Computed values

potassium barium uranium oxide (K₃Ba₂UO₆) in No. 12 was studied in r2SCAN+U, where its modulus of rigidity (G) equals 28.1 GPa, its modulus of elasticity equals 72.4 GPa, its Poisson's ratio σ equals 0.29, its mass per unit volume equals 5.20 g/cm3, its inverse volume compressibility equals 53.9 GPa and its universal anisotropy index A^U equals 0.85.
Cu3Ti-type Cu₃Sn (+3.6% [100]/[010] shear strain) was studied in MS-B86bl, where its density of states within about 0.2 eV of the Fermi energy equals 0.265 states/eV per atom.
Within revPBE+D3, A15 Cr3Ga in Pm-3n is found to have a formation energy from the elements of -0.09 eV per atom. When it is measured, the formation enthalpy is -47.2 kJ/mol (powder, 298 K, direct synthesis calorimetry).
plutonium nickel gallium silicide (Pu₂Ni₄GaSi₃) in No. 115 was studied in DFT-r2SCAN, where its nearest-neighbour bond length d(Ni–Si) equals 2.29 Å, its nearest-neighbour bond length d(Ni–Ga) equals 2.36 Å and its nearest-neighbour bond length d(Pu–Si) equals 3.04 Å.
Within DFT-r2SCAN, the Mg-Cd-Ga compound Mg₆Cd₂Ga in No. 189 is found to have a ⟨V_Bader⟩(Mg) of 8.4 Å3, a ⟨V_Bader⟩(Cd) of 46.4 Å3 and a ⟨V_Bader⟩(Ga) of 44.7 Å3.
Within DFT-r2SCAN, X2-LSO in No. 15 is found to have a highest principal lattice thermal conductivity (LTC) at 300 K from an r2SCAN phonon BTE calculation of 3.71 W m-1 K-1.
CaP₂N₄ in No. 9 was studied in DFT-r2SCAN, where its stiffness matrix element C46 equals -8.4 GPa.
lanthanum antimonide (LaSb₃) in No. 221 was studied in r2SCAN+rVV10, where its wavelength at the reflectance minimum equals 450 nm and its reflectance at the dip equals 61 %.
Within DFT-HSE06, the (010) face of Ca₅As₄P₄ in No. 12 (Ca-terminated, with CaAs₂ beneath, from the bulk band edges) is found to have a surface EA of 2.38 eV.
Within DFT-r2SCAN, barium lanthanum oxide (BaLaO) in No. 129 is found to have a bulk modulus of 22 GPa.
Electrons in Be2SeS in P-4m2 was studied in HSE06 with spin–orbit coupling, where its Seebeck coefficient (1e+18 cm⁻³ doping, 300 K) equals -356 μV K⁻¹, its Seebeck coefficient (1e+19 cm⁻³ doping, 300 K) equals -171 μV K⁻¹ and its Seebeck coefficient (1e+20 cm⁻³ doping, 300 K) equals -58 μV K⁻¹.
bismoclite (bismuth oxychloride) was studied in r2SCAN+rVV10, where its net magnetization equals 0.00 μB per atom.
the Fe-Sn-Pb compound FeSnPb in No. 46 (spins antiparallel between neighbouring (100) planes) was studied in BLYP, where its density of states within about 0.4 eV of the Fermi energy equals 1.158 states/eV per atom and its largest on-site spin moment equals 2.013 μ_B.
Sc2HfTe4 in Cmmm was studied in SevenNet-0 (machine-learned potential), where its frequency of the lowest Γ-point optical mode (negative values denote imaginary frequencies) equals -35.75 cm^-1.
Within DD-RSH-CAM, substitutional Si on the O site in bixbyite scandium oxide (sublattice concentration 1/24) (remark: doubtful) is found to have a calculated largest energy gap near the Fermi level of 3.169 eV. As measured, undoped Sc2O3 (Ia-3) has an optical gap of 5.65 eV (polycrystal, Tauc analysis of the UV absorption edge).
Within DFT-r2SCAN, the (001) face of EuBi₂O₄Br in No. 123 (terminated by a half layer of Br, with Bi beneath, from the bulk band edges) is found to have a surface EA of 6.11 eV.
ZnScGaO4 in R3m (at 300 K) was studied in DFT-r2SCAN, where its a-axis lattice thermal conductivity equals 17 W m-1 K-1, its lattice thermal conductivity along [010] equals 17 W m-1 K-1 and its lattice thermal conductivity along the c axis equals 9.7 W m-1 K-1.
Within DFT-r2SCAN, ScMnCo4 in F-43m is found to have an interband contribution to ε2 at 0.5 eV of 27, an interband contribution to ε2 at 0.75 eV of 37, an interband contribution to ε2 at 1 eV of 64, an interband contribution to ε2 at 1.25 eV of 57, an interband contribution to ε2 at 1.5 eV of 34 and an interband contribution to ε2 at 2 eV of 19.
Within DFT-r2SCAN, the (001) face of barium tin oxide (Ba₄Sn₂O) in No. 11 (Ba-terminated, with Ba and SnO beneath) is found to have an outward displacement of the outermost Ba atoms relative to the slab centre of -0.14 Å.
Within r2SCAN+rVV10 shifted to the HSE06 gap, barium holmium protactinium antimonide (Ba₂HoPaSb₄) in No. 10 (remark: 4f levels left out) is found to have a calculated energy difference ΔE (absorption onset minus band gap) of 0.16 eV, a photon energy at which the direct absorption coefficient reaches 10 μm⁻¹ of 1.04 eV, a direct absorption coefficient at 589 nm of 38 per μm and a η_max of an ideal 0.5 μm thick solar cell (direct transitions only) of 6.8 %.
C₁₆H₈Se₃ in No. 19 was studied in r2SCAN+rVV10, where its calculated band-gap energy equals 2.67 eV.
Within MACE-MPA-0 (machine-learned potential), Nb2Ni4Al3Ge3 in I4/mmm (at 10 GPa) is found to have a frequency of the lowest Γ-point optical mode (negative values denote imaginary frequencies) of 87.82 cm^-1.
CaPd2In2 in P21/m was studied in DFT-r2SCAN, where its ρ × λ (worst axis) equals 25.9 ×10⁻¹⁶ Ω m².
the Nb-W-Re compound Nb₃WRe in No. 63 was studied in DFT-r2SCAN, where its R at λ = 450 nm equals 57 %, its R at λ = 550 nm equals 58 %, its R at λ = 633 nm equals 61 % and its R at λ = 650 nm equals 61 %.